Crystal & Symmetry & System & Functional & Remark & Result & lab value \\
\hline
LiPa5S8 & C2, #5 & - & r²SCAN & - & electrons per atom (filled shells, Pa 6d) 2.6; electrons per atom (filled shells, Pa 5f) 1.9; band centre from the Fermi level (filled shells, Pa 5f) -1.25 eV; electrons per atom (filled shells, S 3p) 4.3; band centre from the Fermi level (filled shells, S 3p) -4.71 eV & - \\
CsRbCa2Bi2 & P4mm, #99 & - & WC & - & computed smallest direct gap 1.043 eV & - \\
Cu3Ag & P4/nmm, #129 & - & r²SCAN & - & reflectance (450 nm) 64 %; reflectance (550 nm) 70 %; reflectance (633 nm) 78 %; reflectance (650 nm) 80 % & - \\
CoCN2 & P63/mmc, #194 & - & r²SCAN & - & nearest neighbours (C–N) 1.23 Å; nearest neighbours (Co–N) 2.14 Å & - \\
Mn3Fe2 & P4132, #213 & double counting: fixed, bands: r2scan, kelvin: 600 & r2SCAN+DMFT at 600 K with a fixed double counting & - & resistivity's change with a tenth of the assumed scattering rate 1 %; paramagnet's power factor at 600 K by DMFT 0.5 μW/(cm K²); paramagnet's electronic thermal conductivity at 600 K by DMFT 11.0 W/(m K) & - \\
ordered Zr0.5Ti0.5In & P4/mmm, #123 & - & r²SCAN & - & mean interband ε2 from 800 to 2500 nm 31 & - \\
ilmenite NiTiO3 & - & - & PBEsol+SOC & not the ground state & magnetic moment 0.40 μB/atom & saturation moment per atom 0.446 μB (in a saturating field, 1.5 K, pulsed-field magnetisation) \\
Ba2Cu3VS6 & C2/c, #15 & - & r²SCAN & - & field gradient Vzz (Ba) -8.00 ×10²¹ V/m²; field gradient's asymmetry (Ba) 0.27; quadrupole coupling size (Ba) 45.6 MHz; highest NQR line (Ba) 23.1 MHz; field gradient Vzz (V) -1.93 ×10²¹ V/m²; field gradient's asymmetry (V) 0.18 & - \\
ZrMnFe & Pm, #6 & - & r²SCAN & - & formation energy -0.13 eV/atom & - \\
LaH2I & R-3m, #166 & - & vdW-DF2 & - & bulk modulus 28 GPa & - \\
LiReO2F4 & P-421m, #113 & - & r2SCAN+rVV10 & has imaginary modes; without LO-TO splitting & highest zone-center phonon 1064 cm-1 & - \\
AgPb4O4Cl & P4/n, #85 & temperature: 300 K & r2SCAN+rVV10 & - & median speed (heat carriers along the best direction) 1.0 km/s; median lifetime (heat carriers along the best direction) 19 ps & - \\